r²SCAN run on AuCu3-type YPt3 finished: enthalpy of formation = -1.07 eV atom⁻¹; vs experiment: formation enthalpy = -348 kJ/mol (by direct synthesis calorimetry)
r²SCAN run on CsBaNpZrO6 [P4/nmm] finished: enthalpy of formation = -3.18 eV atom⁻¹
r²SCAN run on La2MgSi2Te2 [R-3m] finished: enthalpy of formation = -1.15 eV atom⁻¹
r2SCAN+rVV10 run on Tl2GeSe2 [R-3m] finished: enthalpy of formation = -0.30 eV atom⁻¹
r²SCAN run on NaVSiO5 [C2/c] finished: enthalpy of formation = -2.58 eV atom⁻¹
SevenNet-0 (machine-learned potential) run on Zn3S2Se [Imm2] finished: enthalpy of formation = -0.78 eV atom⁻¹
PBE run on K4LiInSn3 [Cc] finished: enthalpy of formation = -0.28 eV atom⁻¹
r²SCAN run on AuAg2Sn [P-6m2] finished: enthalpy of formation = 0.10 eV atom⁻¹
r2SCAN+rVV10 run on UNbO4Cl2 [P2_1/m] finished: enthalpy of formation = -2.77 eV atom⁻¹
r2SCAN+rVV10 run on lead monoselenide (PbSe) [I4_1/amd] finished: enthalpy of formation = -0.63 eV atom⁻¹; vs experiment: PbSe (clausthalite, Fm-3m): formation enthalpy = -100 kJ/mol (298.15 K)
LDA run on MnP-type nickel monogermanide (remark: doubtful: it includes the strain energy of another functional's geometry) finished: enthalpy of formation = -0.39 eV atom⁻¹
r²SCAN run on magnesium disulfate (MgS2O7) [P2_1/c] finished: enthalpy of formation = -1.79 eV atom⁻¹
r²SCAN run on MoPt5Si [P4/mmm] finished: enthalpy of formation = -0.45 eV atom⁻¹
r2SCAN+rVV10 run on NaBa2O [Cmme] finished: enthalpy of formation = -1.43 eV atom⁻¹
r2SCAN+U run on NiScV2O8 [P-1] finished: enthalpy of formation = -2.37 eV atom⁻¹
r2SCAN+rVV10 run on SrSn2Se4 [Ama2] finished: enthalpy of formation = -0.98 eV atom⁻¹
PBE run on MnIr3 [Pm-3m] finished: enthalpy of formation = -0.16 eV atom⁻¹
PBEsol run on K2AlNbO5 [P-6m2] finished: enthalpy of formation = -2.56 eV atom⁻¹
r²SCAN run on BaTeI [C2/m] finished: enthalpy of formation = -1.77 eV atom⁻¹
r2SCAN+rVV10 run on Ag2InS2I [Pnma] finished: enthalpy of formation = -0.45 eV atom⁻¹
r2SCAN+rVV10 run on K11Na10Cl21 [Imm2] finished: enthalpy of formation = -2.18 eV atom⁻¹
r²SCAN run on MnRuAs [Ima2] finished: enthalpy of formation = -0.39 eV atom⁻¹
PBE run on SrB2O3F2 [P21] finished: enthalpy of formation = -2.94 eV atom⁻¹
rSCAN run on Ga2InAs2Sb [I-4m2] (remark: doubtful: it includes the strain energy of another functional's geometry) finished: enthalpy of formation = -0.33 eV atom⁻¹